First-principles data

We ran r²SCAN on Hg2Nb2Ta4C3 (R-3m) and found that its Wulff-shape surface energy Σγ_hkl A_hkl/ΣA_hkl is 1.10 J/m^2, its proportion of the equilibrium particle surface occupied by the dominant facet type is 60 %, its flatness of the Wulff polyhedron is 3.31, its elongation of the Wulff shape is 1, its sphericity of the equilibrium crystal shape is 0.69 and its 5 nm particle formation energy is -0.315 eV/atom. We ran PBEsol on rock-salt AgBr (Fm-3m) and found that its average volume per atom is 23 Å³ per atom. Experimentally, it has a volume of 24.07 Å³/atom (diffraction). We ran r2SCAN+rVV10 on TiNiBa2O5 (Pmmm) and found that its average volume per atom is 13 Å³ per atom. When In5YbK (P4/mmm) is calculated with PBEsol, the electron-phonon resistivity at room temperature along the direction of highest conductivity is 17.71 μΩ-cm, the electrical resistivity anisotropy ratio (max/min) is 14.25, the phonon-limited electrical resistivity at 77 K from the Ziman formula is 5.85 μΩ-cm, the temperature coefficient of the phonon-limited resistivity at room temperature is 0.34 % per K, the Drude relaxation time at room temperature is 8.1 fs and the ħω_p (PBEsol) is 4.84 eV. We ran PBEsol on SnCuPdSb (P3m1) and found that its softest optical mode frequency at q = 0 (negative if unstable) is 107.9 1/cm, its phonon contribution to the basal-plane electrical resistivity at room temperature is 9.523 μΩ-cm, its ρ_c (phonon-limited, 300 K) is 14.13 μΩ-cm, its total EPC strength λ is 0.419 and its electron MFP at room temperature is 10.22 nm. We ran r²SCAN on Cs2H17 (P3) and found that its r2SCAN-calculated ε_inf is 2.18. We ran PBEsol on LiCaP (P-62m) (+2% biaxial strain in the (0001) plane) (remark: doubtful) and found that its ε(0) is 17. When Pt2YB (P6_222) is calculated with r²SCAN, the bandwidth of hyperbolic dispersion is 0.00 eV, the CIELAB chroma is 5, the lightness L* is 75, the a* (+ red, − green) is 1, the b* component in CIE L*a*b* color space is 5 and the smallest principal value of ħω_p is 1.29 eV.